compound  space group  case  experimental value  functional  remark  result
InAlS2  C2/m  -  -  r²SCAN+rVV10  -  closest Al–S contact distance 2.24 angstrom; closest In–S contact distance 2.71 angstrom
YSbF8  P21/m  -  -  DFT-r2SCAN  -  static dielectric constant 6.0
La2Zn3Al  Fmmm  -  -  DFT-r2SCAN  -  V/N 23.6 A^3/atom
In2Sn2IBr5  Cm  -  -  DFT-HSE06  -  ω_max(Γ) of the simulation cell 172.6 cm^-1; InSnI3–InSnBr3 mixing energy (C2/m endmembers as reference) 1.530 meV per atom
La4Bi2O  I4/mmm  -  -  Meep, on r²SCAN+rVV10  -  polarization extinction ratio (PER) of the wire grid at 193 nm 11.5 dB; wire-grid polarizer transmittance at 193 nm 25 %
Ni2GaGe3  C2221  -  -  DFT-r2SCAN  -  E_form -0.18 eV atom⁻¹
ReB2-type ruthenium diboride  -  -  RuB2 (Pmmn): volume 8.97 Å³/atom (diffraction)  mBEEF  -  V/N 8.7 A^3/atom
Y2ErZn6Al6  Fmmm  -  -  HISS  -  DOS within ~0.4 eV of E_F 0.209 states/eV per atom; electron spin polarization in an energy window around E_F -0.08 %; largest local magnetic moment (spin contribution) 3.039 μ_B
C14 ZrAl2  P63/mmc  (10-11) surface, ending in half a plane of Al over 2 Al  -  DFT-r2SCAN  -  work function φ 4.07 eV
amorphous GeO2-B2O3-SiO2 (33.7 mol% SiO2 and 20.5 mol% B2O3, balance GeO2)  -  -  -  r²SCAN with HSE06's shift  a learned potential made the glass  theoretical optical band gap (Tauc) 6.314 eV; index of refraction (n) for 633 nm light 1.510
BaPt2Zn  R-3m  -  -  DFT-r2SCAN  -  Ba 5d contribution to N(E_F) in states per eV per Ba atom 0.45; Pt 5d contribution to N(E_F) in states per eV per Pt atom 0.33; Zn 3d contribution to N(E_F) in states per eV per Zn atom 0.020
V5Ru4Rh  P4/mmm  -  -  DFT-r2SCAN  -  net spin moment 0.52 μB/atom
MgZn5Se6  P3m1  -  -  MACE-MPA-0+D3(BJ) (machine-learned potential)  -  V/N 23.4 A^3/atom
Ba3Mg2Cd4As6  I4/mmm  carriers: both  -  HSE06 with spin-orbit coupling where it matters, averaged at 300 K, over all directions  -  average hole effective mass (HSE06) 0.52 mₑ
CaGa2S4 (calcium thiogallate)  Fddd  Ga-on-Ca antisite defect, site 8a at 0.12 0.12 0.12, in the growth that favours it most  -  r²SCAN with HSE06 band edges  -  E_form at the VBM (q = +1) 0.28 eV; E_form at the VBM (q = 0) 1.65 eV; E_form at the VBM (q = -1) 3.21 eV
CaInSn4  Cmmm  -  -  DFT-r2SCAN  -  E_form -0.11 eV atom⁻¹
Ru4Al3B2(100) slab  P4/mmm  outermost layer a half layer of Ru2Al, subsurface Al  -  DFT-r2SCAN  -  surface formation energy 2.26 J m⁻²
Cs3AsO4 (cesium arsenate)  P63  on the lattice of Tl3AsO4  -  DFT-PBEsol  -  min. optical phonon freq. at Γ (imag. as negative) 49.81 cm^-1; mean high-frequency relative permittivity 3.269; long-wavelength refractive index n_∞ averaged over polarisation directions 1.808; n_e − n_o 0.008
NbOsP  F-43m  -  -  DFT-HSE06  -  min. optical phonon freq. at Γ (imag. as negative) 242.7 cm^-1
Pt6AgAu  P4/mmm  +3% biaxial strain in the (001) plane, other dimensions held  -  DFT-PBEsol  doubtful  strain energy 40.20 meV per atom
Cs5NpS6  C2/m  -  -  r²SCAN shifted to the HSE06 gap+SOC  -  refractive index (589 nm, 30° from c) 2.18; refractive index n along [010] at λ = 589 nm 2.21; RI at 589 nm (vibration direction 50° from a) 2.23
chrisstanleyite Ag2Pd3Se4  -  -  -  DFT-r2SCAN  -  V/N 19.5 A^3/atom
T-yttrium tantalate  I41/a  N-for-O substitution, in the growth that favours it most  -  r²SCAN with HSE06 band edges  further charges may be stable  midgap formation energy 1.33 eV
amorphous Se42As39S19  -  -  -  r²SCAN+rVV10  a learned potential made the glass  site-averaged As Born charge 1.82 e; site-averaged S Born charge -1.38 e; site-averaged Se Born charge -1.07 e